Sn7Ir3 (Im-3m, #229); r2SCAN; absorptance averaged over the solar spectrum in the opaque limit 47 %; luminous transmittance of a 10 nm thick film 16 %; average interband ε₂ between 800 and 2500 nm 21
ScMgIn (P-62m); r2SCAN; hyperbolic spectral bandwidth Δ(ħω) 0.00 eV; average interband ε₂ between 800 and 2500 nm 40
Ga2InLa4 (R-3m, #166); r2SCAN; N(E_F) 1.05 per eV per atom
ZnAl2Se4 (I-4), interstitial Al; HSE06; transition level (3+/+) above E_v 2.00 eV; transition level (3+/+) below E_c 1.30 eV
Cr(110)/WSi2(101) (molybdenum disilicide structure); r²SCAN+rVV10; vertical distance across the interface 1.89 Å
pyrite-type MgSe2 (Pa-3, #205); r²SCAN shifted to the HSE06 gap; n_∞ 2.50; electronic part of the relative permittivity (ε_el) 6.25; RI at 589 nm 2.68; V_d 9.9; direct optical absorption onset E_onset at 1 μm⁻¹ 3.06 eV; calculated absorption threshold measured from the band-gap energy 0.42 eV
Mg3ZnV2O8 (R-3m), -1.2% uniaxial strain along [0001]; HSE06; calculated band gap E_g 0.00 eV
C6H4CdNO5P (P21/c, #14); r²SCAN+rVV10; mean atomic volume 10.8 Å³ per atom; vs experiment: volume 10.92 Å³/atom (293 K, diffraction)
Bi2WO10Te2 (C2/c, #15); r²SCAN+rVV10; ratio of bulk modulus to shear modulus 2.06; v_l 3.61 km/s; S-wave velocity V_S 1.96 km/s; mean acoustic wave velocity 2.19 km/s; Debye temperature θ_D 269 K; minimum lattice thermal conductivity 0.71 W/m-K
beta-dialuminium titanium pentaoxide (Cmcm, #63), (100) face, Al2TiO5-terminated, with Al2TiO5 beneath; r2SCAN; vertical relaxation of surface aluminum (negative towards the centre of the slab) -0.10 Å; vertical relaxation of surface titanium (negative towards the centre of the slab) -0.03 Å
GaZnPdRh (F-43m, #216); MACE-MPA-0 (machine-learned potential); lowest zone-center optical phonon frequency (negative if imaginary) 140.5 cm^-1
In2Ni4YLa (Pmm2, #25); r2SCAN; C44 14.9 GPa; C55 45.8 GPa; C66 71.3 GPa
NiPt2Au (R-3m); r2SCAN; ħω_p (intraband, unscreened) 6.99 eV; unscreened plasma energy (minimum over polarisation directions) 5.36 eV; energy of the lowest-lying plasmon 23.03 eV; −ε′/ε″ (633 nm) 0.71; absorptance averaged over the solar spectrum in the opaque limit 28 %; luminous transmittance of a 10 nm thick film 23 %
cubic pyrochlore Ca2Ta2O7(110) on pyrochlore-type La2Zr2O7(110); r²SCAN+rVV10; work per unit area to separate the interface into two free surfaces 3.06 J/m^2; shortest film–substrate distance 1.97 Å; potential step due to the interface dipole 1.32 eV
KCsGeTe3 (P-1, #2); r²SCAN+rVV10; formation energy from the elements -0.76 eV atom⁻¹
Sc4ZrO2N4 (C2/m); r2SCAN; mean atomic volume 12.4 Å³ per atom